Task: estimate the HSE06 hybrid DFT result for a (110)-cut slab of ordered Ta1.5Nb0.5Mn (film thickness ~9 Å, {110}-oriented with respect to the parent cubic axes, Co in place of the outermost Mn).
Answer: computed band gap 0.00 eV

Q: What does r2SCAN meta-GGA give for Sc2Pd2Au (C2/c)?
A: The computed band gap is 0.00 eV.

Task: estimate the r²SCAN+rVV10 result for CsRb2PaS4 (C2/m).
Answer: computed band gap 1.94 eV

Q: What does M06 give for Sr2CaMg6N6 (P-31m)?
A: The computed band gap is 3.71 eV.

Q: What does r²SCAN+D3(BJ) give for ZnGaSnSb3 (Imm2) (remark: doubtful: so small a gap may close between the k-points)?
A: The computed band gap is 0.03 eV.

Q: What does HISS give for V2FeW (P4/mmm)?
A: The computed band gap is 0.00 eV.

Task: estimate the WC result for ordered Sr0.25Ca0.75Te0.5S0.5 (Cmmm) (+1.5% biaxial strain in (001), no Poisson relaxation).
Answer: computed band gap 1.79 eV

Q: What does HSE06 hybrid DFT give for PdTeO3 (P2_1/m) ((001) in-plane biaxial strain of +1%)?
A: The computed band gap is 2.17 eV.

Q: What does PBEsol+DMFT give for CoPdCu2N (P4/mmm)?
A: The computed band gap is 0.00 eV.

Task: estimate the GGA-PBEsol result for ScZr5 (Cm).
Answer: computed band gap 0.00 eV

Task: estimate the r²SCAN+rVV10 result for CoSi2Bi (P4/nmm).
Answer: computed band gap 0.00 eV

Q: What does HSE06 hybrid DFT give for TaOAt2 (C2/m)?
A: The computed band gap is 1.38 eV.

Task: estimate the r2SCAN meta-GGA result for Ca2AlVO6 (C2/m).
Answer: computed band gap 1.73 eV

Q: What does r²SCAN+SOC give for LaAgZn2 (R-3m)?
A: The computed band gap is 0.00 eV.

Q: What does HSE06 hybrid DFT give for K4CaU3O12 (Im-3m)?
A: The computed band gap is 4.04 eV.

Task: estimate the r2SCAN meta-GGA result for GaSi (R-3m).
Answer: computed band gap 0.00 eV

Q: What does r2SCAN meta-GGA give for PbSnSe2 (Cmmm)?
A: The computed band gap is 0.00 eV.

Q: What does PBEsol+DMFT give for FeTi2Ga2 (P4/mbm) ((001) in-plane biaxial strain of +1.5%)?
A: The computed band gap is 0.00 eV.

Q: What does B3LYP give for Ca3MgZr4(AsO4)8 (I-42m)?
A: The computed band gap is 5.88 eV.

Q: What does r2SCAN meta-GGA give for Ni47Ge17 (I4/mmm) (spin-restricted)?
A: The computed band gap is 0.00 eV.

Task: estimate the HSE06 hybrid DFT result for anti-ThCr2Si2-type Gd2BiO2 ((001) in-plane biaxial strain of -1%).
Answer: computed band gap 0.00 eV

Q: What does SCAN give for RuTcO4 (P-42_1m)?
A: The computed band gap is 0.22 eV.

Q: What does HSE06 hybrid DFT give for GaRh3O6 (R-3)?
A: The computed band gap is 3.06 eV.

Task: estimate the HSE06 hybrid DFT result for CsZnGaBr4 (P21/m).
Answer: computed band gap 3.98 eV

Q: What does WC give for Ba2NiAgN (P4/mmm)?
A: The computed band gap is 0.00 eV.

Task: estimate the HSE06 hybrid DFT result for SrIr2Sn2 (P4/nmm).
Answer: computed band gap 0.00 eV

Q: What does HSE06 hybrid DFT give for VNi4Ga (P-1)?
A: The computed band gap is 0.00 eV.

Q: What does HSE06 hybrid DFT give for Fe5Ti3O12 (P1)?
A: The computed band gap is 1.54 eV.

Q: What does rSCAN give for Li2AlBS4 (I-4)?
A: The computed band gap is 3.48 eV.

Q: What does r²SCAN+U give for Cu2Mg3(AsO4)4 (P1)?
A: The computed band gap is 0.81 eV.

In experiments on unstrained V3Si (Pm-3n), the band gap is 0 eV (a metal, no gap).
Task: estimate the SCAN+rVV10 result for cubic trivanadium silicide (uniaxial strain ∥ [110]: +1%).
Answer: computed band gap 0.00 eV

Task: estimate the HSE06 hybrid DFT result for Ta2Au2In (I4/mmm).
Answer: computed band gap 0.00 eV